| crystal | symmetry | expt. | method | result |
|---|---|---|---|---|
| Ba3 O9 Th1 Zr2 | P-3m1 | - | r2SCAN shifted to the HSE06 gap | refractive index at 589 nm (across c) 2.03; refractive index at 589 nm (along c) 2.04 |
| Ag1 F6 Hf1 Rb1 | P-31c | - | r2SCAN shifted to the HSE06 gap | refractive index at 589 nm (across c) 1.45; refractive index at 589 nm (along c) 1.43 |
| Cl8 Hf1 K2 | C2/m | - | r2SCAN+rVV10 shifted to the HSE06 gap | refractive index at 589 nm (along b) 1.63; refractive index at 589 nm (at 29° from a) 1.64; refractive index at 589 nm (at 56° from c) 1.92 |
| Ba1 Bi1 Cu1 La1 O5 | P4mm | - | r2SCAN shifted to the HSE06 gap | refractive index at 589 nm (across c) 2.20; refractive index at 589 nm (along c) 1.87 |
| Gd4 Hf3 O12 | P-1 | - | r2SCAN shifted to the HSE06 gap | refractive index at 589 nm (at 51° from b) 2.02; refractive index at 589 nm (at 36° from a) 2.05; refractive index at 589 nm (at 42° from b) 2.05 |
| Cu1 F6 Mg1 Rh1 | P4_2nm | - | r2SCAN shifted to the HSE06 gap | refractive index at 589 nm (across c) 0.07; refractive index at 589 nm (along c) 0.73 |
| I2 Mg1 N2 | C2/m | - | r2SCAN+rVV10 shifted to the HSE06 gap | refractive index at 589 nm (at 22° from c) 1.83; refractive index at 589 nm (along b) 1.89; refractive index at 589 nm (at 14° from a) 1.93 |
| Be1 Cl4 Sn1 | Pmn2_1 | - | r2SCAN+rVV10 shifted to the HSE06 gap | refractive index at 589 nm (along a) 2.01; refractive index at 589 nm (along b) 2.01; refractive index at 589 nm (along c) 2.05 |
| 3R-MoTe2 | - | MoTe2 (2H, P63/mmc): refractive index 4.84 (at 1550 nm, in the basal plane, spectroscopic ellipsometry), refractive index 3.3 (at 1550 nm, along c, spectroscopic ellipsometry) | r2SCAN+rVV10 shifted to the HSE06 gap | refractive index at 589 nm (across c) 5.09; refractive index at 589 nm (along c) 4.13 |
| Ca2 O6 Ti1 V1 | C2/m | - | r2SCAN+U shifted to the HSE06 gap | refractive index at 589 nm (at 38° from b) 2.35; refractive index at 589 nm (at 44° from c) 2.37; refractive index at 589 nm (at 12° from a) 2.43 |
| F9 O3 V4 | P1 | - | r2SCAN+U shifted to the HSE06 gap | refractive index at 589 nm (at 43° from a) 1.87; refractive index at 589 nm (at 44° from b) 2.08; refractive index at 589 nm (at 46° from b) 2.30 |
| RbGe3TaO9 | P-6c2 | - | r2SCAN shifted to the HSE06 gap | refractive index at 589 nm (across c) 1.72; refractive index at 589 nm (along c) 1.75 |
| Co1 Ga1 I1 O6 | P-31c | - | r2SCAN shifted to the HSE06 gap | refractive index at 589 nm (across c) 2.05; refractive index at 589 nm (along c) 2.00 |
| Br1 Fe1 I2 | Imm2 | - | r2SCAN+U+rVV10 shifted to the HSE06 gap | refractive index at 589 nm (along a) 3.54; refractive index at 589 nm (along b) 3.10; refractive index at 589 nm (along c) 2.70 |
| Ba1 K2 O7 Pa2 | I4/mmm | - | r2SCAN shifted to the HSE06 gap | refractive index at 589 nm (across c) 1.86; refractive index at 589 nm (along c) 1.91 |
| Mg1 O6 Si2 Sn1 | C2/c | - | r2SCAN shifted to the HSE06 gap | refractive index at 589 nm (along b) 1.79; refractive index at 589 nm (at 9° from a) 1.82; refractive index at 589 nm (nearly perpendicular to the ab plane) 1.87 |
| Au2 S4 Si1 Sr1 | I222 | - | r2SCAN+rVV10 shifted to the HSE06 gap | refractive index at 589 nm (along a) 2.72; refractive index at 589 nm (along b) 2.61; refractive index at 589 nm (along c) 2.66 |
| zero-dimensional perovskite Cs4PbBr6 | - | - | r2SCAN shifted to the HSE06 gap with spin–orbit coupling | refractive index at 589 nm (across c) 1.86; refractive index at 589 nm (along c) 1.87 |
| C16H13BrFN3O2S | P-1 | - | r2SCAN+rVV10 shifted to the HSE06 gap | refractive index at 589 nm (at 33° from a) 1.55; refractive index at 589 nm (at 30° from b) 1.94; refractive index at 589 nm (at 31° from c) 2.48 |
| Tutton salt Rb2Mg(SO4)2·6H2O | - | refractive index 1.4835 (monoclinic Tutton's salt, single crystal, at 486.1 nm, greatest principal value) | r2SCAN shifted to the HSE06 gap | refractive index at 589 nm (nearly perpendicular to the bc plane) 1.49; refractive index at 589 nm (along b) 1.50; refractive index at 589 nm (at 5° from c) 1.50 |
| Al1 Sr2 Te5 Y1 | Cmc2_1 | - | r2SCAN+rVV10 shifted to the HSE06 gap | refractive index at 589 nm (along a) 3.00; refractive index at 589 nm (along b) 2.88; refractive index at 589 nm (along c) 3.05 |
| Ag2 Mn1 Se4 Sn1 | Pmn2_1 | - | r2SCAN+rVV10 shifted to the HSE06 gap | refractive index at 589 nm (along a) 2.58; refractive index at 589 nm (along b) 2.76; refractive index at 589 nm (along c) 2.97 |
| LaNbO4 | I41/amd | LaNbO4 (fergusonite, C2/c): refractive index 2.077 (single crystal, least principal value) | r2SCAN shifted to the HSE06 gap | refractive index at 589 nm (across c) 1.92; refractive index at 589 nm (along c) 2.06 |
| SrFe2(PO4)2·2H2O | C2/m | - | r2SCAN+U shifted to the HSE06 gap | refractive index at 589 nm (along b) 1.70; refractive index at 589 nm (at 23° from a) 1.71; refractive index at 589 nm (at 49° from c) 1.74 |
| Ac2GeAt2 | R-3m | - | r2SCAN+rVV10 shifted to the HSE06 gap | refractive index at 589 nm (across c) 2.19; refractive index at 589 nm (along c) 3.05 |
| Ba1 O8 V2 Zr1 | P-3m1 | - | r2SCAN shifted to the HSE06 gap | refractive index at 589 nm (across c) 1.96; refractive index at 589 nm (along c) 2.03 |
| Ac1 N6 P3 | Ibam | - | r2SCAN shifted to the HSE06 gap | refractive index at 589 nm (along a) 2.02; refractive index at 589 nm (along b) 2.19; refractive index at 589 nm (along c) 2.09 |
| Ac1 Cs1 Mo2 O8 | P-3m1 | - | r2SCAN shifted to the HSE06 gap | refractive index at 589 nm (across c) 1.75; refractive index at 589 nm (along c) 1.79 |
| H1 I1 N2 Sr4 | R-3m | - | r2SCAN shifted to the HSE06 gap | refractive index at 589 nm (across c) 2.33; refractive index at 589 nm (along c) 2.42 |
| Br6 K1 Pu1 Tl1 | P-31c | - | r2SCAN+rVV10 shifted to the HSE06 gap | refractive index at 589 nm (across c) 2.01; refractive index at 589 nm (along c) 2.13 |
| Cl8 Fe2 Pd1 | C2/m | - | r2SCAN+U+rVV10 shifted to the HSE06 gap | refractive index at 589 nm (along b) 1.92; refractive index at 589 nm (at 30° from c) 1.99; refractive index at 589 nm (at 33° from a) 2.16 |
| Ba2 Ca1 Se3 | Fddd | - | r2SCAN+rVV10 shifted to the HSE06 gap | refractive index at 589 nm (along a) 2.36; refractive index at 589 nm (along b) 2.35; refractive index at 589 nm (along c) 2.35 |